Simulation summary

r2SCAN predicts that tetragonal scandium oxyorthosilicate (I41/amd) has a high-frequency dielectric constant of 3.50, an ionic dielectric constant of 9.72, a real part of the refractive index of 1.87, an optical birefringence of 0.063, a R (below Eg) of 0.092 and an electronic polarizability αe of 10.8 Å³ per formula unit. Measurements on Sc2SiO5 (monoclinic C2/c) find a refractive index of 1.82 (single crystal, least principal value).
HSE06 gives tetragonal BiOSe (I4/mmm) a high-frequency dielectric constant of 9.77, a real part of the refractive index of 3.12, an optical birefringence of 0.268, a R (below Eg) of 0.265 and an electronic polarizability αe of 11.0 Å³ per formula unit.
r2SCAN predicts that tetragonal Ca2LaAgF8 (I4/mmm) has a high-frequency dielectric constant of 2.41, an ionic dielectric constant of 5.89, a real part of the refractive index of 1.55, an optical birefringence of 0.002, a R (below Eg) of 0.047 and an electronic polarizability αe of 13.4 Å³ per formula unit.
r2SCAN and r2SCAN+rVV10 predicts that rhombohedral TlTbTe2 (R-3m) has a high-frequency dielectric constant of 9.05, an ionic dielectric constant of 11.4, a real part of the refractive index of 3.01, an optical birefringence of 0.075, a R (below Eg) of 0.251 and an electronic polarizability αe of 23.8 Å³ per formula unit.
HSE06 predicts that tetragonal spinel lithium zinc niobate (P4322) has a high-frequency dielectric constant of 3.93, a real part of the refractive index of 1.98, an optical birefringence of 0.034, a R (below Eg) of 0.109 and an electronic polarizability αe of 9.10 Å³ per formula unit.
HSE06 predicts that rhombohedral zirconium nitride fluoride (R-3m) has a high-frequency dielectric constant of 5.09, a real part of the refractive index of 2.26, an optical birefringence of 0.346, a R (below Eg) of 0.149 and an electronic polarizability αe of 4.87 Å³ per formula unit.
r2SCAN predicts that monoclinic ZnGa2TeO6 (C2/c) has a high-frequency dielectric constant of 4.32, an ionic dielectric constant of 10.7, a real part of the refractive index of 2.08, an optical birefringence of 0.118, a R (below Eg) of 0.123 and an electronic polarizability αe of 15.1 Å³ per formula unit.
r2SCAN predicts that tetragonal RbSr2Nb3O10 (P4/mmm) (remark: has imaginary modes) has a high-frequency dielectric constant of 4.19, a real part of the refractive index of 2.05, an optical birefringence of 0.167, a R (below Eg) of 0.118, an electronic polarizability αe of 29.0 Å³ per formula unit and a highest polar LO phonon frequency of 939 cm-1.
r2SCAN predicts that beta-iron tetraphosphide (C2/c) has a high-frequency dielectric constant of 16.1, an ionic dielectric constant of 3.42, a real part of the refractive index of 4.01, an optical birefringence of 0.216, a R (below Eg) of 0.361 and an electronic polarizability αe of 14.4 Å³ per formula unit.
r2SCAN+U+rVV10 and HSE06 predicts that ZnCr2F12 (P-1) has a high-frequency dielectric constant of 2.77, an ionic dielectric constant of 3.70, a real part of the refractive index of 1.66, an optical birefringence of 0.031, a R (below Eg) of 0.062 and an electronic polarizability αe of 15.6 Å³ per formula unit.
HSE06 predicts that Sc2(SeO3)3 (P63/m) has a high-frequency dielectric constant of 3.04, a real part of the refractive index of 1.74, an optical birefringence of 0.074, a R (below Eg) of 0.074 and an electronic polarizability αe of 21.5 Å³ per formula unit.
r2SCAN+U and HSE06 gives trigonal K3V3O8 (P-3m1) a high-frequency dielectric constant of 3.58, an ionic dielectric constant of 7.18, a real part of the refractive index of 1.89, an optical birefringence of 0.075, a R (below Eg) of 0.095 and an electronic polarizability αe of 22.4 Å³ per formula unit.
r2SCAN gives tetragonal NdBi2O4Br (P4/mmm) a high-frequency dielectric constant of 5.46, an ionic dielectric constant of 23.3, a real part of the refractive index of 2.34, an optical birefringence of 0.192, a R (below Eg) of 0.160 and an electronic polarizability αe of 20.7 Å³ per formula unit.
HSE06 gives cubic manganese nitrate (Pa-3) a high-frequency dielectric constant of 2.53, a real part of the refractive index of 1.59, an optical birefringence of 0.000, a R (below Eg) of 0.052 and an electronic polarizability αe of 9.08 Å³ per formula unit.
HSE06 gives rhombohedral Ba2TeSe (R-3m) a high-frequency dielectric constant of 5.01, a real part of the refractive index of 2.24, an optical birefringence of 0.005, a R (below Eg) of 0.146 and an electronic polarizability αe of 21.6 Å³ per formula unit.
r2SCAN predicts that triclinic TlC3H2S (P-1) has a high-frequency dielectric constant of 5.57, an ionic dielectric constant of 8.42, a real part of the refractive index of 2.36, an optical birefringence of 0.294, a R (below Eg) of 0.164 and an electronic polarizability αe of 15.0 Å³ per formula unit.
r2SCAN gives Ga3AlN4 (Pm) a high-frequency dielectric constant of 5.07, an ionic dielectric constant of 4.33, a real part of the refractive index of 2.25, an optical birefringence of 0.032, a R (below Eg) of 0.148 and an electronic polarizability αe of 12.2 Å³ per formula unit.
HSE06 gives orthorhombic Gd2HfO5 (Pnma) a high-frequency dielectric constant of 3.75, a real part of the refractive index of 1.94, an optical birefringence of 0.020, a R (below Eg) of 0.102 and an electronic polarizability αe of 13.4 Å³ per formula unit.
r2SCAN and PBEsol+U gives orthorhombic Bi3RuO7 (C2221) (remark: has imaginary modes) a high-frequency dielectric constant of 16.3, a real part of the refractive index of 4.04, an optical birefringence of 0.424, a R (below Eg) of 0.364, an electronic polarizability αe of 31.3 Å³ per formula unit and a highest polar LO phonon frequency of 712 cm-1.
r2SCAN+U and HSE06 gives tetragonal MnCrNbO6 (P42nm) a high-frequency dielectric constant of 6.44, an ionic dielectric constant of 18.0, a real part of the refractive index of 2.54, an optical birefringence of 0.186, a R (below Eg) of 0.189 and an electronic polarizability αe of 14.3 Å³ per formula unit.
r2SCAN+rVV10 and PBEsol+U predicts that orthorhombic BaMgMnTe3 (Cmcm) has a high-frequency dielectric constant of 7.97, an ionic dielectric constant of 7.35, a real part of the refractive index of 2.82, an optical birefringence of 0.137, a R (below Eg) of 0.227 and an electronic polarizability αe of 30.9 Å³ per formula unit.
HSE06 predicts that rhombohedral Ba3V2Se8 (R-3m) has a high-frequency dielectric constant of 7.21, a real part of the refractive index of 2.69, an optical birefringence of 0.202, a R (below Eg) of 0.209 and an electronic polarizability αe of 61.2 Å³ per formula unit.
r2SCAN+U and HSE06 predicts that orthorhombic Mn2ZrWO8 (Cmmm) has a high-frequency dielectric constant of 5.19, an ionic dielectric constant of 23.5, a real part of the refractive index of 2.28, an optical birefringence of 0.446, a R (below Eg) of 0.152 and an electronic polarizability αe of 19.3 Å³ per formula unit.
HSE06 gives monoclinic PdSnS3 (C2/m) a high-frequency dielectric constant of 6.74, a real part of the refractive index of 2.60, an optical birefringence of 0.678, a R (below Eg) of 0.197 and an electronic polarizability αe of 18.3 Å³ per formula unit.
r2SCAN and HSE06 gives T-gadolinium tantalate a high-frequency dielectric constant of 4.04, an ionic dielectric constant of 13.8, a real part of the refractive index of 2.01, an optical birefringence of 0.042, a R (below Eg) of 0.113 and an electronic polarizability αe of 9.21 Å³ per formula unit.
r2SCAN predicts that monoclinic CuAlTeS (Cc) has a high-frequency dielectric constant of 7.49, an ionic dielectric constant of 2.00, a real part of the refractive index of 2.74, an optical birefringence of 0.015, a R (below Eg) of 0.216 and an electronic polarizability αe of 14.7 Å³ per formula unit.
HSE06 gives hexagonal lanthanum chloride a high-frequency dielectric constant of 3.47, a real part of the refractive index of 1.86, an optical birefringence of 0.070, a R (below Eg) of 0.091 and an electronic polarizability αe of 11.4 Å³ per formula unit. As measured, it has an electronic permittivity of 3.71 (hexagonal, single crystal, in the basal plane, IR reststrahlen reflection fit) and a refractive index of 1.9 (hexagonal).
HSE06 predicts that rhombohedral RbBiS2 (R-3m) has a high-frequency dielectric constant of 6.72, a real part of the refractive index of 2.59, an optical birefringence of 0.689, a R (below Eg) of 0.197 and an electronic polarizability αe of 17.8 Å³ per formula unit.
r2SCAN gives triclinic Ge3Si13 (P1) a high-frequency dielectric constant of 12.2, an ionic dielectric constant of 0.01, a real part of the refractive index of 3.49, an optical birefringence of 0.001, a R (below Eg) of 0.308 and an electronic polarizability αe of 62.0 Å³ per formula unit.
HSE06 predicts that hexagonal molybdenum disulfide (P-6m2) has a high-frequency dielectric constant of 10.8, a real part of the refractive index of 3.29, an optical birefringence of 1.533, a R (below Eg) of 0.285 and an electronic polarizability αe of 10.2 Å³ per formula unit. Experimentally, MoS2 (P63/mmc) has an electronic permittivity of 6.2 (single crystal, along c, oscillator fit to polarized infrared reflectance) and a size of the birefringence of 2.3 (single crystal). Experimentally, MoS2 (hexagonal, P63/mmc) has a refractive index of 4.7 (at 589 nm, single value for anisotropic crystal).
HSE06, on the structure from r2SCAN+U gives monoclinic Y2W2O7 (C2/m) a high-frequency dielectric constant of 6.17.
r2SCAN and r2SCAN+rVV10 predicts that tetragonal Cd2TeS (I-42d) has a high-frequency dielectric constant of 6.61, an ionic dielectric constant of 3.51, a real part of the refractive index of 2.57, an optical birefringence of 0.019, a R (below Eg) of 0.193 and an electronic polarizability αe of 18.3 Å³ per formula unit.